With r2SCAN+rVV10, we obtain for C30H24CdN4O8 [P-1, triclinic] an elastic constant C24 of 4.3 GPa, an elastic constant C25 of -1.8 GPa, an elastic constant C26 of -3.6 GPa, an elastic constant C34 of 11.0 GPa, an elastic constant C35 of -1.9 GPa and an elastic constant C36 of -13.8 GPa.
Calculations on Ba2 Sr1 Te3 [P-3m1, trigonal] (in the unit cell of SrPb2Te3) with MS2 yield a calculated bandgap energy of 1.4 eV.
Calculations on Cd1 Pb1 S1 Se1 [P3m1, trigonal] with r2SCAN meta-GGA yield a ρ_calc of 6.286 g/cm^3, a mean nearest-neighbor separation of 2.631 Å, a unit cell dimension a of 4.267 Å, a lattice constant c of 7.214 Å and an avg. NN distance at the Cd site (4 neighbors) of 2.641 Å.
Calculations on C on Al's site in amorphous Zr2Al2O7 with HSE06 hybrid DFT (remark: this method failed its lab check; a learned potential made the glass) yield a std. dev. of the +1/0 charge transition level (above VBM, over sites) of 0.56 eV, a std. dev. of the 0/-1 charge transition level (above VBM, over sites) of 0.41 eV and a std. dev. of the +1/-1 charge transition level (above VBM, over sites) of 0.41 eV.
With r2SCAN meta-GGA, we obtain for thiospinel CuIr2S4 [Fd-3m] an ω_max of 406 1/cm, a mean phonon frequency of 232 1/cm, a first-moment Debye temperature of 445 K, a largest phonon band gap of 106 1/cm, a ZPVE of 43.2 meV atom⁻¹ and a heat capacity per unit mass at constant volume and 298 K of 0.269 kJ/(kg K).
With r2SCAN meta-GGA, we obtain for Ge1 Ni1 Sc2 Si1 (010) [C2/m, monoclinic] (top layer Ge1 Ni1 Sc2 Si1, then Ge1 Ni1 Sc2 Si1) a surface energy γ of 1.9 J m⁻².
Calculations on β-NaFeO2-type ZnGeN2 (absolute temperature 300 K) with r2SCAN meta-GGA yield a κph of 64 W m-1 K-1, a lattice thermal conductivity κ_pure of isotopically pure material of 69 W m-1 K-1, a polycrystalline lattice thermal conductivity (100 nm grain size) of 16 W m-1 K-1, a lattice thermal diffusivity (D_lat) of 25 mm²/s, a volumetric specific heat at constant volume of 2.59 MJ/(m³ K) and a heat-capacity-weighted phonon–phonon linewidth in per cent of frequency of 0.72.
With PET-MAD-S 1.6 (machine-learned potential), we obtain for Ba2 O10 P2 U1 [C2/m, monoclinic] (ε_biax = +0.75% in the (100) plane) an atomic volume of 16 Å³/atom. Measurements on unstrained Ba2 O10 P2 U1 (C2/m) find a volume of 15.35 Å³/atom (293 K, diffraction).